Computed values

PbCu6O8 (Fm-3m) | r2SCAN+U | net spin moment: 0.00 μ_B/atom
Zn2Ga2O5 (R3m) | r2SCAN | volume: 10.9 Å^3/atom
Ba2Sb2O2Se3 (C2/m) | r2SCAN and r2SCAN+rVV10 (remark: has imaginary modes) | ion-clamped dielectric constant: 9.05 | refractive index (RI): 3.01 | birefringence δ: 1.413 | sub-bandgap reflectance: 0.251 | high-frequency polarizability α∞: 40.2 Å³ per formula unit | highest infrared-active longitudinal optical mode frequency: 636 cm⁻¹
BaGeF6 (R-3m), As_Ge | r2SCAN with HSE06 band edges | FWHM at 300 K of the luminescence from hole capture by a centre of charge -1: 0.87 eV
Y5NiSe4 (I4/m), +2.4% biaxial strain in the (001) plane, other dimensions held | SOGGA | mean density of states in a window of roughly ±0.2 eV centred on EF: 0.762 states/eV per atom
W2B on diamond(001) | r2SCAN | interfacial energy γ: 3.93 J m-2
ordered Cd0.6Zn0.4Se0.6Te0.4 (R3m), pressurized to 4 GPa | SOGGA | mean density of states in a window of roughly ±0.2 eV centred on EF: 0.267 states/eV per atom
berlinite (AlPO4) | GW (G₀W₀@r2SCAN) | theoretical minimum direct energy gap: 9.79 eV | QP renormalization factor Z_VBM: 0.82 | quasiparticle weight at the conduction band minimum: 0.88
Hf2Cu2PbSiAs2 (P-4m2), on the lattice of Hf2Cu2GeSiAs2 | r2SCAN+SOC | mean density of states in a window of roughly ±0.2 eV centred on EF: 0.135 states/eV per atom
trigonal BaSi2 (P-3m1), -0.75% biaxial strain in the (10-10) plane | r2SCAN | volume: 25.3 Å^3/atom [lab value: unstrained BaSi2 (P-3m1): volume 25.20 Å³/atom (diffraction)]
Hf3AuN (Pm-3m) | r2SCAN | shear modulus G: 93.1 GPa | Young's modulus E: 240 GPa | lateral contraction ratio ν: 0.29 | density ρ: 14.7 g cm⁻³ | B: 187 GPa | universal anisotropy index (5G_V/GR + KV/KR − 6): 0.30
InP, P_In-v_In complex | HSE06 (remark: P_In–v_In(+1) can rearrange into a lower defect; P_In–v_In can rearrange into a lower defect) | (1+/0) defect level above the top of the valence band: 0.26 eV | (1+/0) defect level below the bottom of the conduction band: 1.09 eV
Hf6MnGa2 (P-62m) | r2SCAN | magnitude of CQ(Ga): 36.5 MHz | highest NQR transition frequency for Ga: 18.2 MHz
Zr3Ni3As4 (I-43d) | r2SCAN | hull distance: 14 meV atom⁻¹ | cohesive energy: 5.19 eV atom⁻¹ | density ρ: 7.74 g cm⁻³
pyrochlore Hg2Nb2O7 | an optimally tuned hybrid with spin-orbit coupling | theoretical band gap: 1.96 eV [lab value: band gap 1.8 eV]
CoIr2 (Immm) | r2SCAN | average energy of a set of vacancies: 1.81 eV